DFT results

hybrid DFT (HSE06) gives trigonal BaSi₂B₂O₈ (P321, trigonal) a theoretical smallest direct gap of 7.24 eV.
DFT (r2SCAN) predicts that tetragonal NbTaB₂O₈ (I-4m2, tetragonal) has a magnetization M of 0.00 Bohr magnetons per atom.
hybrid DFT (HSE06) gives triclinic W₂CuK₃O₈ (P-1, triclinic) a theoretical smallest direct gap of 4.03 eV.
DD-r2SCANH predicts that rhombohedral KH₃C₂O₆ (R-3, rhombohedral) has a theoretical bandgap of 10.27 eV.
r2SCAN+D4 predicts that orthorhombic LiAlSe₂ (lithium aluminum selenide) (Pna2₁, orthorhombic) has an average volume per atom of 23.0 Å^3/atom.
DFT (PBEsol) gives chalcopyrite LGSe an average volume per atom of 23.0 Å^3/atom. Experiment gives LiGaSe2 (Pna21) a volume of 22.98 Å³/atom (diffraction).
r2SCAN+U gives tetragonal Mn₂Sr₂AsF₅ (I4mm, tetragonal) a heat of formation of -2.96 eV atom⁻¹.
r2SCAN+rVV10 gives orthorhombic Pt₃Rb₂S₄ (Fmmm, orthorhombic) a ρ_calc of 6.68 g/cm3, an energy relative to competing phases of 16 meV per atom and an atomisation energy per atom of 4.42 eV atom⁻¹.
DFT (r2SCAN) gives orthorhombic CdBaO₂ (Pnma, orthorhombic) a ρ_calc of 6.91 g/cm3, an energy relative to competing phases of -22 meV per atom and an atomisation energy per atom of 4.25 eV atom⁻¹.
r2SCAN+rVV10 predicts that tetragonal BaAg₂GeS₄ (I-42m, tetragonal) has a ρ_calc of 4.95 g/cm3, an energy relative to competing phases of -31 meV per atom and an atomisation energy per atom of 4.05 eV atom⁻¹. Experiment gives it a density of 4.93 g/cm³ (tetragonal, calculated from X-ray cell).
r2SCAN+rVV10 gives tetragonal Nd₂Sb₃Te (P4mm, tetragonal) a heat of formation of -1.10 eV atom⁻¹.
DFT (r2SCAN) gives rhombohedral HoTlS₂ (R-3m, rhombohedral) (temperature: 300, carriers: holes, doping: 19) a μh (AMSET, 300 K, second-best axis) of 29 cm²/(V s), a Fröhlich scattering fraction for holes in the impurity-free crystal at 300 K of 98 %, a hole mobility at p = 10¹⁹ cm⁻³ and 300 K (AMSET) of 89 cm²/(V s), a hole conductivity σp from AMSET (10¹⁹ holes/cm³, 300 K) of 142 S/cm, a peak p-type ZT at 300 K with an assumed lattice thermal conductivity of 0.14 and a hole deformation potential Ξh of 2.3 eV.